Formula & Space group & System & Method & Remark & Result & measured \\
\hline
fluorite-type AuGa$_{2}$ & - & uniaxial strain ε = -1.2% along [001] & WC & - & atomic volume 19.0 A^3/atom & unstrained AuGa2 (Fm-3m): volume 18.57 Å³/atom (diffraction) \\
K2MgF4 & I4/mmm & - & r2SCAN meta-GGA & - & formation energy per atom -3.40 eV/atom & - \\
GaBNAs & P-6m2, No. 187 & - & PBE+D3(BJ) & - & lowest zone-centre optic mode frequency (negative when imaginary) 34.18 cm⁻¹ & - \\
ScPt$_{3}$B$_{2}$ & P6/mmm, No. 191 & without spin polarization & r2SCAN meta-GGA & - & formation energy per atom -0.52 eV/atom & - \\
cesium zirconium iodide & Fm-3m, No. 225 & - & rev-vdW-DF2 & - & atomic volume 43.2 A^3/atom & - \\
half-Heusler TiNiSi & - & - & PET-OMAD-S (machine-learned potential) & - & atomic volume 14.0 A^3/atom & TiNiSi (Pnma): volume 13.19 Å³/atom (diffraction) \\
NaMgAs & Pnma, No. 62 & - & HSEsol & - & calculated E$_{g}$^dir 1.81 eV; density 3.18 g/cm3; signed distance to the hull of all other phases (positive above) -96 meV/atom & - \\
ordered In$_{0.5}$Al$_{0.5}$N & Pmn2$_{1}$, No. 31 & - & GGA-PBEsol & doubtful & static dielectric constant κ 11.2 & - \\
NaSbTe$_{2}$ & R-3m, No. 166 & - & r2SCANh & - & calculated energy gap 1.30 eV & NaSbTe2 (alloy, Fm-3m): band gap 0.47 eV \\
YB$_{2}$C & Pbam, No. 55 & compare: mixture & BEEF-vdW & - & BEEF-vdW formation energy -0.536 eV/atom; standard deviation σ$_{BEEF}$ of the formation energy E$_{f}$ 0.113 eV/atom; spread in the energy relative to the mixture of competing phases 22 meV/atom; proportion of ensemble members predicting it to be more stable than the competing-phase mixture 76 % & - \\
Tl$_{2}$MnTcCl$_{6}$ & C2/m, No. 12 & - & r2SCAN+rVV10 & - & calculated energy gap 0.61 eV & - \\
rock salt rubidium chloride & Fm-3m, No. 225 & 1 GPa & HSE06@PBE & - & calculated smallest valence-to-conduction band gap at the same k-point 6.515 eV & RbCl (rock salt, Fm-3m) at ambient pressure: band gap 8.5 eV (mostly low-temperature values) \\